First-principles data

| formula | space group | expt. | method | remark | bulk modulus [GPa] |
|---|---|---|---|---|---|
| ZrFe5Al7 | Imm2 | - | DFT-r2SCAN | - | 128 |
| ZnAl2SnO6 | P-3m1 | - | SevenNet-0+D3(BJ) (machine-learned potential) | - | 80 |
| Cd4RhCu | I422 | - | DFT-PBEsol | - | 63 |
| MgAl5 | P1 | - | DFT-r2SCAN | - | 75 |
| Li4In3Ga | P4/mmm | - | PET-OMat-S (machine-learned potential) | doubtful: it relaxed to a cell whose proportions differ from the given one's by over 8% | 31 |
| Rb2GdScO4 | P2/c | - | DFT-r2SCAN | - | 94 |
| SrAg2InGa | Imm2 | - | PET-OMat-S (machine-learned potential) | - | 47 |
| Tb2MgS4 | Fd-3m | - | DFT-r2SCAN | - | 67 |
| Sc4MoB4O3 | P-3m1 | - | DFT-r2SCAN | - | 213 |
| CuMn2O6 | P-31m | - | r²SCAN+U+rVV10 | - | 74 |
| AlAsO4 | P3_121 | bulk modulus = 36 GPa (trigonal) | DFT-r2SCAN | - | 34 |
| BaPd2Bi | Pmmn | - | r²SCAN+rVV10 | - | 49 |
| Zr3B2 | P4/mbm | - | DFT-r2SCAN | - | 142 |
| Sc2O3 | P-3m1 | Sc2O3 (Ia-3): bulk modulus = 189 GPa (powder, equation of state) | DFT-r2SCAN | - | 184 |
| NbMnPd6 | P4/mmm | - | DFT-r2SCAN | - | 187 |
| Ti4Co5Ga | P4/mmm | - | DFT-r2SCAN | - | 164 |
| Li4Zr3S8 | R-3m | - | DFT-r2SCAN | - | 48 |
| Y6RhSe3S2 | C2/m | - | DFT-r2SCAN | - | 80 |
| Au3Al2 | I4/mmm | - | PET-OMAD-S (machine-learned potential) | - | 131 |
| In3N2 | R-3m | - | rVV10 | - | 89 |
| Hf36CuSn18P17 | P-3m1 | - | DFT-PBEsol | - | 122 |
| MgGaAlS4 | I-4 | - | r²SCAN+rVV10 | - | 46 |
| AgCuGa2Se4 | I-4 | - | DFT-r2SCAN | - | 64 |
| Sc2BiO | P4/nmm | - | r²SCAN+rVV10 | - | 98 |
| SeO2 | P2_12_12_1 | - | r²SCAN+rVV10 | - | 25 |
| Mg2CoZn3 | R-3m | - | DFT-r2SCAN | - | 80 |
| W2Ru4IrPt | Amm2 | - | MACE-MPA-0 (machine-learned potential) | - | 368 |
| PtRh2Zn | Cmmm | - | DFT-r2SCAN | - | 235 |
| Ag5Au3 | P4/mmm | - | EAM (force field) | - | 116 |
| YAlPAs | Cc | - | PET-OMat-S (machine-learned potential) | - | 61 |
| Ga4In | C2/m | - | DFT-PBEsol | - | 47 |
| Ta5B2P | I4/mcm | - | DFT-r2SCAN | - | 267 |